{"compound": "FeNbSb", "space_group": "F-43m", "method": "DFT (PBEsol)", "calculated smallest direct gap [eV]": 1.232}
{"compound": "ordered Hg0.5Zn0.5S", "space_group": "R3m", "method": "HSE06@PBE", "calculated smallest direct gap [eV]": 1.423}
{"compound": "ordered AlAs0.5Sb0.5", "space_group": "P-4m2", "system": "+0.75% biaxial strain parallel to (001)", "method": "GW (G₀W₀@PBE)", "calculated smallest direct gap [eV]": 1.304}
{"compound": "cubic CdS", "space_group": "F-43m", "measured": "band gap 2.41 eV (cubic)", "method": "GW (G₀W₀@PBEsol)", "calculated smallest direct gap [eV]": 1.874}
{"compound": "ZnTe", "space_group": "F-43m", "system": "+3% uniaxial strain along [111], other dimensions held", "measured": "unstrained ZnTe (F-43m): band gap 2.3 eV (300 K)", "method": "HSE06 hybrid DFT", "calculated smallest direct gap [eV]": 2.046}
{"compound": "matlockite-type SrFCl", "space_group": "P4/nmm", "method": "PBE0@PBE", "calculated smallest direct gap [eV]": 8.125}
{"compound": "CdCl2", "space_group": "R-3m", "measured": "band gap 6.4 eV (single crystal, near-normal-incidence reflectance)", "method": "HSE03", "calculated smallest direct gap [eV]": 4.800}
{"compound": "carobbiite (KF)", "system": "+3% biaxial strain parallel to (001)", "measured": "unstrained KF (rock salt, Fm-3m): band gap 10.8 eV (mostly low-temperature values)", "method": "DFT (PBE)", "calculated smallest direct gap [eV]": 5.979}
{"compound": "cubic CsSrCl3", "space_group": "Pm-3m", "method": "r2SCAN meta-GGA", "calculated smallest direct gap [eV]": 5.934}
{"compound": "ScAgCs2Cl6", "space_group": "P-3m1", "method": "DFT (PBEsol)", "calculated smallest direct gap [eV]": 2.798}
{"compound": "PtS", "space_group": "P42/mmc", "system": "-2.25% uniaxial strain along [001]", "measured": "PtS (tetragonal, B17, P42/mmc): band gap 0.64 eV (polycrystal, thermal gap, p-type)", "method": "HSE06 hybrid DFT", "calculated smallest direct gap [eV]": 1.951}
{"compound": "Hg3O2Cl2", "space_group": "P21/c", "method": "HSE06@PBE", "calculated smallest direct gap [eV]": 1.260}
{"compound": "WZnBa2O6", "space_group": "Fm-3m", "method": "PBE0@PBE", "calculated smallest direct gap [eV]": 5.600}
{"compound": "AlNbO4", "space_group": "P-4m2", "system": "at 4 GPa", "method": "GW (G₀W₀@PBE)", "calculated smallest direct gap [eV]": 3.524}
{"compound": "ZnCaSe2", "space_group": "P3m1", "method": "DFT (PBE)", "calculated smallest direct gap [eV]": 1.325}
{"compound": "ordered CdSe0.25Te0.75", "space_group": "Pmm2", "method": "DFT (PBEsol)", "calculated smallest direct gap [eV]": 0.443}